Computed values

Calculations on AlIn$_{2}$NP$_{2}$ (Imm2) with SevenNet-l3i5 (machine-learned potential) yield a mean atomic volume of 20.0 Å^3/atom.
With r²SCAN, we obtain for InLaNi$_{2}$ (Pmma) a D$_{calc}$ of 7.97 g/cc, an E$_{coh}$ per atom of 4.33 eV per atom and a density of states at the Fermi level of 0.52 per eV per atom.
Calculations on AuGeLa (P6$_{3}$mc) with vdW-DF-C09 (remark: doubtful) yield a density of states N(E) averaged over approximately E$_{F}$ ± 0.2 eV of 0.124 states/eV per atom.
Calculations on Li4BeN2 (R-3m) with r²SCAN+rVV10 yield an enthalpy of formation of -0.72 eV per atom.
Calculations on KO$_{6}$P$_{2}$Rb (C2) with r²SCAN yield an enthalpy of formation of -2.43 eV per atom.
With GGA-PBEsol, we obtain for NNbZr (P3m1) (at the lattice parameters of ZrWN) a basal-plane ρ$_{e}$-ph at 300 K of 36.03 uOhm cm, a c-axis electron-phonon resistivity at 300 K of 27.90 uOhm cm, an e-ph coupling constant of 0.324 and an electronic mean free path at T = 300 K of 7.582 nm.
With r²SCAN, we obtain for Fe$_{2}$H$_{3}$MnO$_{10}$Sn$_{2}$ (Pmn2$_{1}$) a D$_{calc}$ of 5.47 g/cc, an energy relative to competing phases of 58 meV per atom and an E$_{coh}$ per atom of 4.61 eV per atom.
With r²SCAN+rVV10, we obtain for CaCuIn$_{2}$ (I4/mcm) an enthalpy of formation of -0.21 eV per atom.
Calculations on Au$_{7}$Pd$_{2}$Sc$_{3}$ (P4/mmm) (ISPIN = 1) with r²SCAN yield a D$_{calc}$ of 13.55 g/cc, an E$_{coh}$ per atom of 4.28 eV per atom and a density of states at the Fermi level of 0.629 per eV per atom.
Calculations on TlTiCl3 (C2/m) with r²SCAN+U+rVV10 yield a D$_{calc}$ of 4.67 g/cc and an energy relative to competing phases of -12 meV per atom.
With r²SCAN+rVV10, we obtain for the AuGaIn (111) surface (F-43m) a surface energy of 0.87 J/m².
With an optimally tuned hybrid (PBE-based, with a spin-orbit correction), we obtain for Cs2Tl3Zn2F9 (I4/mmm) a calculated band gap indirectness (E$_{dir}$ − E$_{g}$) from the optimally tuned hybrid of 0.00 eV.
Calculations on O$_{2}$RbTl (R-3m) with GW (G0W0@PBE) yield a calculated direct gap E$_{g}$,dir of 1.938 eV.
With r²SCAN, from the optical spectrum, we obtain for pyrite-type As$_{2}$Ni (Pa-3) an intraband plasma energy ħω_p of 2.38 eV.
With r²SCAN, we obtain for BaSrHfTiO6 (P4mm) an enthalpy of formation of -3.52 eV per atom.
With r²SCAN, we obtain for Ni$_{2}$Si$_{2}$Y (I4/mmm) a bulk resistivity × MFP, c direction of 8.422 10⁻¹⁶ Ω m².
Calculations on TiPt (I41/amd) with GGA-PBE yield a total magnetic moment per atom of 0.00 Bohr magnetons per atom.
Calculations on O$_{4}$SbTa (C2/c) with r²SCAN+D4 yield a mean atomic volume of 13.5 Å^3/atom. In the lab, O4SbTa (Pnna) shows a volume of 13.37 Å³/atom (diffraction).
Calculations on Ba$_{3}$Hg$_{2}$Sb$_{4}$ (C2/m) with r²SCAN+rVV10 yield a D$_{calc}$ of 6.96 g/cc, an energy relative to competing phases of -15 meV per atom, an E$_{coh}$ per atom of 3.05 eV per atom and a density of states at the Fermi level of 0.12 per eV per atom.
With r²SCAN, we obtain for Gd$_{2}$HgNa$_{2}$O$_{5}$ (P2$_{1}$/m) a D$_{calc}$ of 7.08 g/cc, an energy relative to competing phases of 19 meV per atom and an E$_{coh}$ per atom of 4.93 eV per atom.
With r²SCAN+rVV10, we obtain for BaBr$_{2}$Cl (C2/m) a D$_{calc}$ of 4.21 g/cc, an energy relative to competing phases of 69 meV per atom and an E$_{coh}$ per atom of 3.68 eV per atom.
Calculations on NaAlO2 (Pbca) with r²SCAN yield an ε$_{inf}$ of 2.53, a frequency of the lowest-lying optical mode of 78 1/cm, an ω$_{max}$(Γ) with LO–TO splitting of 923 1/cm and a 1/ε$_{∞}$ − 1/ε_0 of 0.257.
With r²SCAN, we obtain for Tc (Fm-3m) a mean atomic volume of 14.2 Å^3/atom. When Tc (P63/mmc) is measured, the volume is 14.30 Å³/atom (diffraction).
Calculations on zinc blende CdSe with GGA-PBEsol yield an elastic stiffness coefficient c$_{44}$ of 22.42 GPa, a Poisson's ratio (Hill) of 0.366, a polycrystalline longitudinal sound velocity of 3.593 km/s, a v$_{t}$ (polycrystal) of 1.652 km/s and a Debye temperature (elastic) of 182.0 K. When CdSe (P63mc) is measured, the Poisson's ratio is 0.37, the longitudinal speed of sound is 3.86 km/s (300 K), the transverse speed of sound is 1.54 km/s (300 K) and the Debye temperature is 180 K.